Calculated properties

InPdSm (P-62m, #189) by DFT (r2SCAN) → electron phonon coupling lambda 1.10, three lowest branches share of lambda 25 %, superconducting temperature without 4f moments 7.9 K, superconducting temperature anisotropic without 4f moments 10 K, superconducting temperature by McMillan's formula without 4f moments 7.9 K, superconducting temperature by Allen and Dynes formula without 4f moments 8.4 K
Co2FeAl (Fm-3m) by DFT (PBEsol) → electron phonon coupling lambda (carriers by spin, minority) 0.024, transport electron phonon coupling (carriers by spin, minority) 0.03
tetrapalladium sulfide (P-42_1c, #114) by DFT (r2SCAN) → electron phonon coupling lambda 0.36, three lowest branches share of lambda 19 %, superconducting temperature 0.10 K, superconducting temperature anisotropic 0.12 K, superconducting temperature by McMillan's formula 0.12 K, superconducting temperature by Allen and Dynes formula 0.12 K
rock-salt CdTe (Fm-3m) by PBEsol + SOC → electron phonon coupling lambda 1.01, three lowest branches share of lambda 80 %, superconducting temperature 4.4 K, superconducting temperature anisotropic 5.8 K, superconducting temperature by McMillan's formula 4.5 K, superconducting temperature by Allen and Dynes formula 4.8 K
As3In4S (I-42m, #121) by DFT (r2SCAN) → electron phonon coupling lambda 0.43, three lowest branches share of lambda 30 %, superconducting temperature 0.24 K, superconducting temperature anisotropic 0.26 K, superconducting temperature by McMillan's formula 0.32 K, superconducting temperature by Allen and Dynes formula 0.32 K
Zr3C2N (P-3m1) by DFT (r2SCAN) → electron phonon coupling lambda 0.31, three lowest branches share of lambda 13 %, superconducting temperature 0.00 K, superconducting temperature anisotropic 0.00 K, Sommerfeld coefficient with phonon enhancement 3.1 mJ/(K² mol of formula units), states of both spins at Fermi level 0.17 per eV per atom
kotulskite (palladium monotelluride) (P6_3/mmc, #194) by DFT (r2SCAN) → electron phonon coupling lambda 0.80, three lowest branches share of lambda 47 %, superconducting temperature 4.0 K, superconducting temperature anisotropic 4.2 K, superconducting temperature by McMillan's formula 4.2 K, superconducting temperature by Allen and Dynes formula 4.4 K [measured: electron–phonon coupling constant = 0.7 (polycrystal, by McMillan's formula, McMillan formula from Tc and a Debye temperature of 200 K), superconducting temperature = 3.85 K (B8_1)]
Ga3SiY2 (Pmm2, #25) by DFT (r2SCAN) → electron phonon coupling lambda 0.52, three lowest branches share of lambda 51 %, superconducting temperature 0.91 K, superconducting temperature anisotropic 0.97 K, superconducting temperature by McMillan's formula 1.1 K, superconducting temperature by Allen and Dynes formula 1.1 K
MgRu2Sc3 (P4/mmm, #123) by DFT (r2SCAN) → electron phonon coupling lambda 0.24, three lowest branches share of lambda 28 %, superconducting temperature 0.00 K, superconducting temperature anisotropic 0.00 K, Sommerfeld coefficient with phonon enhancement 9.9 mJ/(K² mol of formula units), states of both spins at Fermi level 0.56 per eV per atom
kagome iron monostannide by DFT (PBEsol) → electron phonon coupling lambda (carriers by spin, minority) 0.51, transport electron phonon coupling (carriers by spin, minority) 0.49
Ni2ZrSb (P63/mmc) by DFT (r2SCAN) → electron phonon coupling lambda 0.52, three lowest branches share of lambda 30 %, superconducting temperature 1.3 K, superconducting temperature anisotropic 1.8 K, superconducting temperature by McMillan's formula 1.5 K, superconducting temperature by Allen and Dynes formula 1.5 K
Ti5C4O (R-3m) by DFT (r2SCAN) → electron phonon coupling lambda 1.08, three lowest branches share of lambda 27 %, superconducting temperature 27 K, superconducting temperature anisotropic 26 K, superconducting temperature by McMillan's formula 27 K, superconducting temperature by Allen and Dynes formula 29 K
BaOSb2Sc2 (P4/mmm, #123) by DFT (r2SCAN) → electron phonon coupling lambda 0.16, three lowest branches share of lambda 7 %, superconducting temperature 0.00 K, superconducting temperature anisotropic 0.00 K, Sommerfeld coefficient with phonon enhancement 2.3 mJ/(K² mol of formula units), states of both spins at Fermi level 0.14 per eV per atom
Ti4SiN2 (Cmcm) by DFT (r2SCAN) → electron phonon coupling lambda 0.40, three lowest branches share of lambda 17 %, superconducting temperature 0.59 K, superconducting temperature anisotropic 0.68 K, superconducting temperature by McMillan's formula 0.69 K, superconducting temperature by Allen and Dynes formula 0.70 K
Ti3Ni4Zn (R-3m) by DFT (r2SCAN) → electron phonon coupling lambda 0.87, three lowest branches share of lambda 46 %, superconducting temperature 5.0 K, superconducting temperature anisotropic 5.4 K, superconducting temperature by McMillan's formula 5.4 K, superconducting temperature by Allen and Dynes formula 5.7 K
Al7Ga6Y4 (Im-3m, #229) by DFT (r2SCAN) → electron phonon coupling lambda 0.42, three lowest branches share of lambda 18 %, superconducting temperature 0.42 K, superconducting temperature anisotropic 0.41 K, superconducting temperature by McMillan's formula 0.51 K, superconducting temperature by Allen and Dynes formula 0.52 K